Computed values

crystal  space group  system  observed  functional  result
stannite-type CuMn₂InSe₄  I4̄2m, no. 121  (001) in-plane biaxial strain of -2.25%  -  GGA-PBEsol  lowest optical phonon frequency at Γ (imaginary shown as negative) 52.22 cm-1
TaGa2Al  I-4m2  -  -  r²SCAN  closest Ga–Al contact distance 2.68 Å; closest Ta–Ga contact distance 2.68 Å
cubic ordered Ga₀.₂₅Al₀.₇₅As  P4̄3m, no. 215  interstitial Al (Alᵢ) diffusion, ion charge: 3, path: the easiest  -  HSE06 on a learned potential's paths  migration barrier E_m 1.15 eV
MnSb4S7  C2/m  -  -  r²SCAN+rVV10  avg. Bader charge (Mn) 1.28 e; avg. Bader charge (Sb) 1.30 e; avg. Bader charge (S) -0.92 e
pseudocubic Si₃P₄  P4̄3m, no. 215  Si-on-P antisite defect (SiP)  -  r²SCAN with HSE06 band edges  number of unpaired electrons (q = +1) 0.00; number of unpaired electrons (q = 0) 1
chalcopyrite copper aluminium disulphide  -  -  hole mass 1.1 m_e (single crystal, heavy holes, topmost valence band V1, from exciton translation mass 1.0-1.3, exciton reflectivity analysis)  r²SCAN  electron density-of-states effective mass 0.54 m₀; effective density of states in the conduction band at 300 K 1e+19 per cm³; energy separation to the next conduction band 0.02 eV; hole effective mass m_p* 1.5 m₀; valence band DOS mass 1.5 m₀; effective density of states in the valence band at 300 K 4.4e+19 per cm³
CuInO2  R-3m  temperature: 300, mass of: Cu, mass: 16.0  -  Boltzmann equation in PET-MAD, on a structure that the potential relaxed and DFT didn't, with Cu's mass set to 16  proportion of lattice thermal conductivity due to intermode tunnelling at 300 K (Boltzmann transport, ML interatomic potential, modified mass for one element) 0.72 %; 4ph share of the total scattering rate of heat-carrying phonons at 300 K (phonon BTE with an ML potential, mass substitution on one element) 6.1 %; phonon mean free path at 50% cumulative lattice thermal conductivity at 300 K (BTE, machine-learning potential, one element's mass changed) 108.7 nm; phonon BTE thermal conductivity in the a direction at 300 K from an ML potential with a modified mass for one atomic species 17.78 W/(m·K); BTE-calculated LTC along the b axis at 300 K using a machine-learned force field with one element assigned a different mass 17.78 W/(m·K); c-axis lattice thermal conductivity κ_l at T = 300 K from Boltzmann transport with a machine-learning force field (MLFF) and a modified mass for one atomic species 24.27 W/(m·K)
monoclinic BaGa₂SiO₆  C2/c, no. 15  -  -  r²SCAN  energy above the hull (EAH) 75 meV/atom; cohesive energy 5.55 eV atom⁻¹; crystallographic density D_x 4.53 g/cc
tetragonal Ti₄Co₅Ni  P4/mmm, no. 123  -  -  r²SCAN  avg. Bader charge (Ti) 1.33 e; avg. Bader charge (Co) -1.01 e; avg. Bader charge (Ni) -0.29 e
monoclinic Li₃Ni(AsO₄)(CO₃)  P2₁/m, no. 11  -  -  HSE  magnitude of the largest Ni magnetic moment within atomic spheres 1.71 μB
rhombohedral Ra₂BiTaO₆  R3̄, no. 148  -  -  r²SCAN shifted to the HSE06 gap  absorption threshold for vertical transitions at α = 1 μm⁻¹ 3.88 eV; computed offset of the absorption onset above the band gap 0.08 eV; absorption threshold for vertical transitions at α = 10 μm⁻¹ 4.34 eV; absorption coefficient at 589 nm from direct transitions 0.00 per μm; ideal solar cell efficiency for a 0.5 μm thick absorber with direct absorption only 0.2 %
orthorhombic Mg₄Mn₄Sn₂SiGe  Imm2, no. 44  -  -  PET-OMat-S (machine-learned potential)  atomic volume 17.8 A^3/atom
Heusler Ni₂TiIn  -  -  formation enthalpy -114 kJ/mol (298 K, direct reaction calorimetry)  r²SCAN  ΔH_f -0.37 eV atom⁻¹
monoclinic Bi₂NiCrO₆  P2₁/c, no. 14  -  -  r²SCAN+U  maximum ρλ over the transport axes 66.2 ×10⁻¹⁶ Ω m²; spin polarisation of the current 100 %
WO₃ (001)/trigonal La₂O₃ (011̄1) stack  -  -  -  r²SCAN+rVV10  work of separation W_sep 0.36 J/m^2; minimum interfacial distance 2.49 Å; dipole potential step across the interface 1.04 eV
orthorhombic HgCd₂Te₃  Cmc2₁, no. 36  Li on the Cd site (LiCd), under the most favorable growth conditions for the defect  -  r²SCAN+rVV10 with HSE06 band edges  formation energy E_f of the defect with charge +1 for a Fermi level at the top of the valence band 1.15 eV; formation energy E_f of the defect with charge 0 for a Fermi level at the top of the valence band 0.71 eV; formation energy E_f of the defect with charge -1 for a Fermi level at the top of the valence band 0.75 eV